compound  symmetry  case  functional  remark  result  measured
ZnGeAsP  Cc  -  r²SCAN  -  C44 64.0 GPa; C55 64.0 GPa; C66 35.0 GPa; C15 -0.4 GPa; C25 0.9 GPa; C35 -0.6 GPa  -
Au$_{8}$CuSi$_{2}$  Immm  -  r²SCAN  -  first-neighbor distance r(Au–Si) 2.48 Å; first-neighbor distance r(Cu–Au) 2.80 Å  -
Ga$_{4}$AuRuY$_{2}$  Amm2  -  r²SCAN  -  formation energy -0.67 eV per atom  -
hexagonal dilithium peroxide  -  +2% equibiaxial strain in (11$\bar{2}$0)  r²SCAN  -  unit-cell parameter a 3.153 Å; unit-cell edge length c 7.747 Å; theoretical density 2.317 g/cm^3; average nearest-neighbor distance ⟨d$_{NN}$⟩ 1.789 Å; shortest O–neighbor distance in the first coordination shell 1.532 Å; first-shell O bond distance (max.) 1.532 Å  unstrained LiO (P63/mmc): a = 3.142, c = 7.65 Å (experimental geometry quoted from Föppl); unstrained LiO (hexagonal, P63/mmc): density 2.31 g/cm³ (298 K)
Mo$_{2}$Sr$_{3}$N$_{6}$  Imm2  holes in the valence band  r²SCAN + spin-orbit coupling  The undoped crystal's own electrons and holes change the coefficient by 10 μV/K or more up to 10¹⁸ per cm³ at 900 K, and the second set's often at heavier doping and lower temperature too. Those values hang on the gap, and on giving electrons and holes the same relaxation time. r2SCAN usually makes a gap too narrow. HSE06 gives these bands a gap of 2.00 eV  thermoelectric power (TEP) at 300 K with doping of 1e+18 per cubic centimetre 657 μV/K; thermoelectric power (TEP) at 300 K with doping of 1e+19 per cubic centimetre 458 μV/K; thermoelectric power (TEP) at 300 K with doping of 1e+20 per cubic centimetre 261 μV/K; thermoelectric power (TEP) at 300 K with doping of 1e+21 per cubic centimetre 83 μV/K  -
TiU$_{3}$Li$_{4}$S$_{8}$  R$\bar{3}$m  -  r²SCAN  -  calculated width of the forbidden gap in the insulating spin sub-band 2.91 eV  -
(01$\bar{1}$2) MoCrF$_{6}$ surface  R$\bar{3}$  terminated by F over 2 F, from the bulk band edges  r²SCAN+U  -  surface ionisation energy 8.57 eV  -
In$_{2}$PtBaGe  I4mm  -  r²SCAN  -  g(E$_{F}$) 0.42 per eV per atom  -
AlRh2O6  P42/mnm  -  r²SCAN  -  site magnetic moment (max.) 0.30 Bohr magnetons; saturation magnetic polarisation J$_{s}$ 0.00 T; magnitude of the spin polarization at the Fermi level 0.00 %; E(lowest non-FM order) − E(FM) -5.3 meV per magnetic atom  -
MnPd2Ag  P4/mmm  -  r²SCAN  -  logarithmic volume derivative of the magnetic moment 0.35; bulk modulus 136 GPa  -
CaZrGe2O7  C2  holes  HSE06 + spin-orbit coupling  -  thermoelectric power (TEP) at 900 K with doping of 1e+18 per cubic centimetre 820 μV/K; thermoelectric power (TEP) at 900 K with doping of 1e+19 per cubic centimetre 622 μV/K; thermoelectric power (TEP) at 900 K with doping of 1e+20 per cubic centimetre 424 μV/K; thermoelectric power (TEP) at 900 K with doping of 1e+21 per cubic centimetre 228 μV/K  -
InCu$_{2}$Zr$_{2}$  P4$_{2}$/mnm  -  r²SCAN  -  principal EFG component V$_{zz}$ at the Cu site 3.01 ×10²¹ V/m²; η$_{Q}$(Cu) 0.82; magnitude of C$_{Q}$(Cu) 16.0 MHz; highest NQR transition frequency for Cu 8.84 MHz; principal EFG component V$_{zz}$ at the In site 8.94 ×10²¹ V/m²; η$_{Q}$(In) 0.00  -
monoclinic zirconium oxide  P2$_{1}$/c  calcium-niobium pair (Ca$_\text{Zr}$–Nb$_\text{Zr}$)  r²SCAN  the host may rearrange around Ca_Zr–Nb_Zr(+1); the host may rearrange around Ca_Zr(0)  binding energy of the complex (Ca$_\text{Zr}^{×}$ + Nb$_\text{Zr}^{•}$ ⇌ (Ca$_\text{Zr}$-Nb$_\text{Zr}$)$^{•}$, positive = bound) 0.19 eV  -
Mo$_{2}$Sr$_{2}$O$_{5}$  Cmcm  -  r²SCAN  -  V/N 13.5 Å³ per atom  -
CaRhIn4  Cmcm  -  r²SCAN  -  formation energy -0.50 eV per atom  -
lautite (CuAsS)  -  S 2p, reference: 2H-TaS2, in space group 194  r²SCAN  -  binding energy relative to the Fermi level 162.69 eV; BE shift 1.88 eV; initial-state term of the binding energy shift ΔE$_{B}$ 1.70 eV; final-state relaxation component of ΔBE 0.18 eV  -
Ni$_{10}$Ge$_{3}$O$_{16}$  R$\bar{3}$m  temperature: 300  HSE06  without scattering by spins  lattice thermal conductivity (LTC) along the highest-LTC direction, HSE06-BTE, 300 K 17.13 W/(m·K); average lattice thermal conductivity without isotope scattering at 300 K from the Boltzmann transport equation using HSE06 16.99 W/(m·K); a-axis lattice thermal conductivity at 300 K (BTE, HSE06) 16.44 W/(m·K); bb component of the lattice thermal conductivity tensor at 300 K (BTE with HSE06 force constants) 16.44 W/(m·K); κ$_{L}$ along c at 300 K (HSE06, phonon BTE) 17.13 W/(m·K)  -
IrSbP  P2$_{1}$/c  negative charge carriers (e⁻)  HSE06 + spin-orbit coupling  -  thermoelectric power (TEP) at 600 K with doping of 1e+18 per cubic centimetre -736 μV/K; thermoelectric power (TEP) at 600 K with doping of 1e+19 per cubic centimetre -538 μV/K; thermoelectric power (TEP) at 600 K with doping of 1e+20 per cubic centimetre -342 μV/K; thermoelectric power (TEP) at 600 K with doping of 1e+21 per cubic centimetre -162 μV/K  -
TaNiIr  C2/m  -  r²SCAN  -  V/N 14.3 Å³ per atom  -
δ-Ni$_{2}$Si(001) on layered LiNbO$_{2}$(0001)  -  -  r²SCAN+rVV10  -  d$_{min}$ (film–substrate) 2.11 Å; interfacial dipole shift 3.07 eV  -
ZnAg$_{2}$SiS$_{4}$  Pc  -  r²SCAN  -  conduction band edge slope dE_c/dT at 300 K with fixed lattice parameters -0.18 meV/K; fixed-lattice zero-point renormalisation of the conduction band edge -49 meV; conduction band edge shift at 300 K (fixed lattice) -84 meV  -
C$_{16}$H$_{14}$BN$_{6}$Tl  P2$_{1}$  -  r²SCAN+rVV10  -  bulk elastic modulus 13 GPa  -
C$_{15}$H$_{10}$Cl$_{3}$HgN$_{3}$O  P$\bar{1}$  -  r²SCAN+rVV10  -  principal EFG component V$_{zz}$ at the O site -15.2 ×10²¹ V/m²; magnitude of C$_{Q}$(O) 9.43 MHz; highest NQR transition frequency for O 2.81 MHz  -
Al$_{4}$Au$_{3}$Eu$_{2}$Si$_{2}$  Cmmm  -  r²SCAN  -  plasma frequency ω$_{p}$ 3.54 eV; Fermi-surface rms average of v$_{F}$ 4.39 ×10⁵ m/s; ρ$_{0λ}$ product 18.7 ×10⁻¹⁶ Ω m²; minimum plasma energy ħω_p 2.70 eV; maximum plasma energy ħω_p 4.03 eV; figure of merit ρλ along the optimal transport axis 14.9 ×10⁻¹⁶ Ω m²  -
SnPd$_{2}$Ca  P4/mmm  -  PET-OMat-S (machine-learned potential)  -  stiffness matrix element C44 17.25 GPa; Poisson's ratio (Hill) 0.360; longitudinal sound speed in the polycrystalline material 3.825 km/s; polycrystalline shear wave velocity 1.788 km/s; Debye temperature derived from elastic moduli 222.1 K  -
YMg14Ti  Pm  -  r²SCAN  -  V/N 22.9 Å³ per atom  -
o-hafnium dioxide  Pca2$_{1}$  boron in an interstitial position  r²SCAN with HSE06 band edges  further charges may be stable  zero-phonon line (ZPL) for hole capture at q = +1 3.96 eV  -
Ba5Ca4  I4/mmm  -  r²SCAN  -  theoretical density 2.78 g/cm^3  -
Ir$_{3}$Sc$_{2}$Ge  R$\bar{3}$m  -  r²SCAN  -  unscreened free-carrier plasma energy ħω_p 4.07 eV; minimum principal-axis bare plasma energy ħω_p,min 3.29 eV; lowest volume plasmon energy E$_{p}$ 15.71 eV; plasmonic FOM (−Re ε/Im ε) at 633 nm 0.11; solar absorptance of an opaque sample 39 %; T$_{vis}$ of a 10 nm film 19 %  -
Hf3ZrRh2  P4/mmm  -  PBEsol  -  lowest zone-center optical phonon frequency (negative if imaginary) 62.09 1/cm  -
AlCuSiSe$_{4}$  I$\bar{4}$  -  derived from a search for surface states (r²SCAN)  -  bulk bandgap retention at the surface with a semilocal functional 100 %  -
GaCaSb$_{2}$  P2$_{1}$/m  -  r²SCAN  -  net magnetic moment μ 0.00 μB/atom  -